Simulation summary

Q: What does r2SCAN+U+rVV10 give for CsHgFe2Cl8 (C2)?
A: The magnetization M is 0.75 μ_B/atom.

Task: estimate the r2SCAN result for CaHf(BO₃)₂ (R3̄).
Answer: magnetization M 0.00 μ_B/atom

Task: estimate the r2SCAN result for NaCl-type ScBi.
Answer: magnetization M 0.00 μ_B/atom

As measured, Ni0.5Pt0.5 (alloy, Fm-3m) has a saturation moment per atom of 0.22 μB (average moment per atom).
Task: estimate the OFR2 result for L10 NiPt.
Answer: magnetization M 0.54 μ_B/atom

Task: estimate the r2SCAN result for Ni₅Si (Cmmm) ((001) in-plane biaxial strain of +0.8%).
Answer: magnetization M 0.29 μ_B/atom

Q: What does r2SCANh give for ordered In₀.₀₆₂₅Ga₀.₉₃₇₅As₀.₇₅P₀.₂₅ (R3m)?
A: The magnetization M is 0.00 μ_B/atom.

Task: estimate the r2SCAN result for AgTeO3 (P21/m).
Answer: magnetization M 0.00 μ_B/atom

Q: What does r2SCAN+rVV10 give for Tl3ZrBr6 (P21/c)?
A: The magnetization M is 0.10 μ_B/atom.

Q: What does r2SCAN give for DyFe₄B (P6/mmm) (remark: 4f moments left out)?
A: The magnetization M is 1.40 μ_B/atom.

Q: What does r2SCAN give for K2PbIn2O6 (C2/m)?
A: The magnetization M is 0.00 μ_B/atom.

Task: estimate the LDA result for Co₄Zn (I4/m) (P = 4 GPa).
Answer: magnetization M 1.12 μ_B/atom

Task: estimate the r2SCAN result for Ti₄VMn (C2/m).
Answer: magnetization M 0.28 μ_B/atom